DFT (r2SCAN) gives RhCu₆Zn [P-6m2] a formation energy per atom of -0.02 eV per atom.
r2SCAN+rVV10 gives K3AuI [P21/m] a K 3p electron count per atom (filled states) of 6.0, an occupied K 3p band center relative to the Fermi level of -16.25 eV, an Au 5d electron count per atom (filled states) of 9.9, an occupied Au 5d band center relative to the Fermi level of -4.25 eV, an I 5p electron count per atom (filled states) of 5.7 and an occupied I 5p band center relative to the Fermi level of -4.97 eV.
PBE+D3 gives Rb₃Nb₂AsSe₁₁ [Cc] a mean atomic volume of 28.4 Å3/atom. In the lab, Rb3Nb2AsSe11 (Cc) shows a volume of 29.12 Å³/atom (diffraction).
DFT (r2SCAN) predicts that Ba2Sr6IrPt [Fm-3m] has a Sr–Ir nearest-neighbor distance of 2.99 angstrom, a Sr–Pt nearest-neighbor distance of 3.06 angstrom and a Ba–Sr nearest-neighbor distance of 4.28 angstrom.
DFT (r2SCAN) gives CaMg₂Al₂N₄ [Cm] a clamped-ion dielectric permittivity ε(∞) of 4.76, an ionic dielectric constant ε_ion of 10.3, a refraction index of 2.18, a birefringence of 0.054, a sub-bandgap reflectance of 0.138 and an electronic contribution to the polarizability of 14.3 Å³ per formula unit.
r2SCAN+U+rVV10 predicts that W₂OF₈ [P1] has an average phonon frequency of the W atoms of 182 1/cm, an average phonon frequency of the O atoms of 473 1/cm and an average phonon frequency of the F atoms of 330 1/cm.
DFT (r2SCAN) gives the 119Sn Mössbauer parameters of SrRu₂Sn₂B [P4/mmm] a Sn Mössbauer isomer shift with respect to CaSnO₃ or SnO₂ of 1.76 mm/s, a quadrupole splitting (QS) at the Sn site of -0.44 mm/s, a principal component of the electric field gradient at the tin site of 5.30 ×10²¹ V/m² and a ηQ(Sn) of 0.00.
PET-OMat-S (machine-learned potential) gives Pd₈Zn₂Pb [C2/m] a mean atomic volume of 15.8 Å3/atom.
DFT (r2SCAN) predicts that CaSnRuO₆ [P-31c] has a product of resistivity and electron mean free path along the least favourable axis of 47.6 ×10⁻¹⁶ Ω m² and a current spin polarization of 100 %.
DFT (r2SCAN) predicts that monoclinic double perovskite La₂MgHfO₆ has a C46 of 5.4 GPa.
r2SCAN+rVV10 gives TiNF [Pmmn] a layer exfoliation energy of 24.5 meV Å⁻², an exfoliation energy of 49 meV per atom, a single-layer ionisation potential of 6.59 eV, an electron affinity of the monolayer of 5.61 eV and a layer thickness d (between outermost atomic centres) of 4.27 angstrom.
DFT (r2SCAN) gives Nb2Ga3 [P4/m] a nearest-neighbour spacing d(Ga–Ga) of 2.60 angstrom and a Nb–Ga nearest-neighbor distance of 2.64 angstrom.
DFT (r2SCAN) predicts that Li₄(C₂)(CN₂) [P4/mmm] has a net magnetization of 0.00 μB/atom.
DFT (r2SCAN) gives glassy silicon scandium oxynitride (Sc/(Si+Sc) = 0.27, N/(N+O) = 0.21) (remark: a learned potential made the glass) a formation energy E_f of -2.663 eV per atom.
r2SCAN+rVV10 with HSE06 band edges predicts that a Cd vacancy defect (VCd) in CdAlSbS [R3m] (remark: further charges may be stable) has a (-1/-2) level relative to the valence band maximum of 0.62 eV and a (-1/-2) level's depth below the conduction band minimum of 0.43 eV.
DFT (r2SCAN) gives Eu₃Sb₅O₁₂ [I-43m] an energy above the hull (EAH) of 14 meV per atom, an atomisation energy per atom of 4.81 eV per atom, a density of 6.43 g/cm³ and a ΔHf (incl. SOC) of -2.143 eV per atom.